At the G₀W₀@r2SCAN level, orthorhombic ZnAs shows a computed G0W0 band gap of 0.87 eV. When it is measured, the band gap is 0.9 eV (diffuse reflectance).

According to G₀W₀@r2SCAN, Sm$_3$TaO$_4$Br$_6$ in P6$_3$/m, #176 (remark: 4f levels left out) has a computed G0W0 band gap of 4.98 eV.

At the G₀W₀@r2SCAN level, Pb$_2$SiS$_6$ in Ibam, #72 shows a computed G0W0 band gap of 1.88 eV.

At the G₀W₀@r2SCAN level, In$_2$Ga$_2$O$_3$(AsO$_4$)$_2$ in P321, #150 shows a computed G0W0 band gap of 3.52 eV.

At the G₀W₀@r2SCAN level, Ba$_3$Si$_2$As$_4$ in C2/c, #15 shows a computed G0W0 band gap of 1.58 eV.

According to G₀W₀@r2SCAN, LiCl in P63mc has a computed G0W0 band gap of 9.42 eV. Measurements on LiCl (NaCl structure, Fm-3m) find a band gap of 9.4 eV.